Calculated properties

* Zn4Ta2O9 (space group P-1, No. 2): HSE06 computed minimum direct energy gap 4.85 eV, computed E_g (with SOC) 4.70 eV, computed minimum direct band gap with spin-orbit coupling 4.79 eV
* KBaB5O9 (space group P21/c), on the r2SCAN structure: G0W0@PBE computed minimum direct energy gap 8.02 eV
* wittichenite BiCu3S3: r2SCAN-L computed minimum direct energy gap 1.04 eV [lab value: BiCu3S3 (P212121): smallest direct gap = 1.18 eV (film, 80 K, optical absorption onset)]
* AuTeI (space group P21/c, No. 14), structure relaxed with r2SCAN+rVV10: an optimally tuned hybrid with spin-orbit coupling computed minimum direct energy gap 1.47 eV [lab value: optical gap = 0.9 eV (approximate value, spectral reflectance)]
* LaYTe3 (space group Cmcm, No. 63): HSE06 computed minimum direct energy gap 1.06 eV, computed E_g (with SOC) 0.37 eV, computed minimum direct band gap with spin-orbit coupling 0.93 eV
* BaCaWF7 (space group P21/c, No. 14): r2SCAN+U computed minimum direct energy gap 4.08 eV, computed E_g (with SOC) 3.95 eV
* Bi2OSe2 (space group Cmc21, No. 36): r2SCAN+rVV10 computed minimum direct energy gap 1.41 eV, computed E_g (with SOC) 0.58 eV
* ordered Mg0.25Hg0.25Cd0.5S (space group I-42m, No. 121): HSE06 computed minimum direct energy gap 2.21 eV
* Pb3Ti2O7 (space group I4/mmm, No. 139): r²SCAN computed minimum direct energy gap 2.20 eV, computed E_g (with SOC) 1.80 eV
* MgCrVO4 (space group Imma, No. 74): HSE06 computed minimum direct energy gap 3.00 eV
* BeI2 (space group I41/acd, No. 142): LAK computed minimum direct energy gap 4.65 eV
* Ba4Pd3ThO12 (space group R-3m, No. 166): HSE06 computed minimum direct energy gap 3.61 eV, computed E_g (with SOC) 3.51 eV, computed minimum direct band gap with spin-orbit coupling 3.58 eV
* CsCo2PdBr8 (space group R-3, No. 148): HSE06 computed minimum direct energy gap 1.15 eV
* scheelite-type CaMoO4 (space group I41/a, No. 88), based on the r2SCAN crystal structure: G0W0@r2SCAN, plus r2SCAN's shift by spin-orbit coupling computed minimum direct energy gap 5.70 eV [lab value: band gap = 3.79 eV (tetragonal scheelite, powder, UV-vis diffuse reflectance)]
* B20 OsSi: HSE06 computed minimum direct energy gap 1.19 eV [lab value: band gap = 0.34 eV (cubic)]
* Ho2O2Se (space group P-3m1, No. 164): r²SCAN (remark: 4f levels left out) computed minimum direct energy gap 2.77 eV
* CsGd2CuSeS3 (space group Cmcm, No. 63): HSE06 computed minimum direct energy gap 2.11 eV
* Cs2SrPa2S7 (space group I4/mmm, No. 139): HSE06 computed minimum direct energy gap 2.38 eV, computed E_g (with SOC) 2.03 eV, computed minimum direct band gap with spin-orbit coupling 2.26 eV
* Li2Te (space group P63/mmc, No. 194): HSE06+D3 computed minimum direct energy gap 3.31 eV, mass density 3.78 g/cm3, E_compound − E_competing phases 105 meV/atom [lab value: Li2Te (fluorite, Fm-3m): density = 3.39 g/cm³ (X-ray)]
* zabuyelite (Li2CO3) (space group C2/c, No. 15): PBE computed minimum direct energy gap 5.28 eV [lab value: optical gap = 7.5 eV (roughly, between 7.1 and 7.6 eV by the onset's assumed shape, at 295 K, by reflection electron energy loss spectroscopy)]
* Zn3Si4O10(OH)2 (space group P-1, No. 2): HSE06 computed minimum direct energy gap 5.83 eV, computed E_g (with SOC) 5.82 eV
* TiSnO4 (space group Cmmm, No. 65): HSE06 computed minimum direct energy gap 3.40 eV
* La2UN4 (space group Pbam, No. 55): HSE06 computed minimum direct energy gap 2.72 eV, computed E_g (with SOC) 2.17 eV, computed minimum direct band gap with spin-orbit coupling 2.49 eV
* Cu2BeSnTe4 (space group I-4, No. 82): HSE06 computed minimum direct energy gap 0.96 eV, computed E_g (with SOC) 0.52 eV